Calculated properties

Within DFT (PBEsol), famatinite-type Cu3AsSe4 (+0.8% uniaxial strain along [001]) is found to have an electronic DOS in a window of about ±0.2 eV centered on the Fermi energy of 0.337 states/eV per atom, an E_strained − E_unstrained of 0.172 meV atom⁻¹ and a σ (uniaxial, tension positive) of 0.342 GPa.

Li3BiTe4 in Cmmm was studied in r2SCAN+SOC, where its electronic DOS in a window of about ±0.2 eV centered on the Fermi energy equals 0.214 states/eV per atom.

Within hybrid DFT (HSE06), rock-salt SnP is found to have an electronic DOS in a window of about ±0.2 eV centered on the Fermi energy of 0.312 states/eV per atom and an average band velocity magnitude at E_F of 14.23 10⁵ m/s.

Within DFT (r2SCAN), SrCuGe in P63/mmc (+1.6% biaxial strain in the (11-20) plane) is found to have an electronic DOS in a window of about ±0.2 eV centered on the Fermi energy of 0.671 states/eV per atom, an E_strained − E_unstrained of 3.375 meV atom⁻¹ and a mean in-plane stress (negative in compression) of 1.454 GPa.

Within DFT-LDA, Al5N3P2 in R-3m is found to have an electronic DOS in a window of about ±0.2 eV centered on the Fermi energy of 0.178 states/eV per atom.

MgRuCo2C in P4/mmm (+3% biaxial strain in the (001) plane) was studied in PBEsol+SOC, where its electronic DOS in a window of about ±0.2 eV centered on the Fermi energy equals 0.973 states/eV per atom, its largest single-site spin moment (m_max) equals 0.944 μ_B and its maximum absolute site-resolved orbital moment m_orb equals 0.035 μ_B.

Within HSEsol, B33 NiTi in Cmcm (-1.5% biaxial strain in the (001) plane) is found to have an electronic DOS in a window of about ±0.2 eV centered on the Fermi energy of 0.232 states/eV per atom, an average band velocity magnitude at E_F of 4.020 10⁵ m/s, an E_strained − E_unstrained of 4.185 meV atom⁻¹ and a mean in-plane stress (negative in compression) of -3.818 GPa.

Within hybrid DFT (HSE06), SrRu2Ga5 in Immm (+3% shear strain between [010] and [100]) is found to have an electronic DOS in a window of about ±0.2 eV centered on the Fermi energy of 0.410 states/eV per atom, an E_strained − E_unstrained of 2.523 meV atom⁻¹ and a shearing stress (τ) of 1.421 GPa.

Within optB88-vdW, Zr6GeSb in Pm-3 (on the lattice of Nb6GeSb) is found to have an electronic DOS in a window of about ±0.2 eV centered on the Fermi energy of 1.105 states/eV per atom.

the V5Pt4Ni(101) surface in P4/mmm (7.9 Å film) was studied in BEEF-vdW, where its electronic DOS in a window of about ±0.2 eV centered on the Fermi energy equals 1.213 states/eV per atom.

Within hybrid DFT (HSE06), Ga2As2Se3Te3 in P2/m (-0.5% uniaxial strain along [010]) is found to have an electronic DOS in a window of about ±0.2 eV centered on the Fermi energy of 0.291 states/eV per atom.

Within MS-PBEl, V2C in I4/mcm (on the lattice of V2B) is found to have an electronic DOS in a window of about ±0.2 eV centered on the Fermi energy of 0.510 states/eV per atom.

Within HISS, Ti2Zr2GeSi in P4mm (remark: doubtful: the average over energy may be far from the value at the Fermi level itself, and can even change the other way) is found to have an electronic DOS in a window of about ±0.2 eV centered on the Fermi energy of 0.615 states/eV per atom.

Within DFT (PBEsol), Pd8Cu in I4/mmm is found to have an electronic DOS in a window of about ±0.2 eV centered on the Fermi energy of 1.642 states/eV per atom, a Hill shear modulus of 61.71 GPa, a Young's modulus (Voigt–Reuss–Hill average) of 167.9 GPa, an elastic constant C11 of 302.1 GPa, an elastic constant C12 of 122.5 GPa and an elastic constant C13 of 177.7 GPa.

full-Heusler Co2FeSi (+0.75% biaxial strain in the (001) plane) was studied in WC, where its electronic DOS in a window of about ±0.2 eV centered on the Fermi energy equals 1.184 states/eV per atom, its average band velocity magnitude at E_F equals 2.106 10⁵ m/s, its spin polarization near the Fermi level equals -68.12 % and its largest single-site spin moment (m_max) equals 2.732 μ_B. In the lab, unstrained Co2FeSi (L2_1 full Heusler, Fm-3m) shows an ordered moment of 2.6 μB (for Fe, 300 K, XMCD at L2).

RhPtCu2 in R3m was studied in r2SCAN+SOC, where its electronic DOS in a window of about ±0.2 eV centered on the Fermi energy equals 1.051 states/eV per atom and its average band velocity magnitude at E_F equals 2.917 10⁵ m/s.